1. LaScGe2O7 (space group C2): r²SCAN elastic constant (C11) 259 GPa, elastic constant (C12) 83.6 GPa, elastic constant (C13) 105 GPa, elastic constant (C22) 152 GPa, elastic constant (C23) 104 GPa, elastic constant (C33) 184 GPa
2. HT-clinoenstatite magnesium metasilicate: r²SCAN electrons per atom (filled shells, Si 3p) 0.9, band centre from the valence band top (filled shells, Si 3p) -4.42 eV, electrons per atom (filled shells, O 2p) 5.3, band centre from the valence band top (filled shells, O 2p) -2.63 eV
3. Sr(NH3)2Br2 (space group C2/m): r2SCAN+rVV10 volume 16.8 Å³/atom
4. antifluorite magnesium germanide (111): r²SCAN surface energy 0.65 J/m2
5. orthorhombic Li₂HgGeS₂Te₂ (space group Fmm2): r²SCAN calculated band gap 0.56 eV
6. tetragonal MgAg₂SnTe₄ (space group I4̄): r²SCAN volume 33.6 Å³/atom
7. monoclinic Ca₉In₃O₂ (space group C2/m): r²SCAN mean Bader charge (Ca) 1.28 e, mean Bader charge (In) -2.60 e, mean Bader charge (O) -1.58 e
8. rhombohedral Fe₃Co₃Si₂ (space group R3m): r²SCAN shear modulus 126 GPa, Young's modulus 322 GPa, Poisson ratio 0.28, density 7.66 g/cm³, hydrostatic bulk modulus 241 GPa, universal anisotropy index 0.47
9. tetragonal KSrHf₂O₆ (space group P4/mmm): GGA-PBEsol calculated band gap 0.00 eV
10. orthorhombic KCuS (space group Pnma), Ba-for-K substitution (Ba_K): r2SCAN+rVV10 with HSE06 band edges transition level above valence band (+1/0) 2.66 eV, transition level below conduction band (+1/0) 0.28 eV
11. hexagonal trititanium aluminide (space group P6₃/mmc): SevenNet-0 (machine-learned potential) volume 16.6 Å³/atom [experiment: volume 16.72 Å³/atom (300 K, diffraction)]
12. monoclinic Ca₂PtSn₂ (space group C2/m): r²SCAN bulk modulus 62 GPa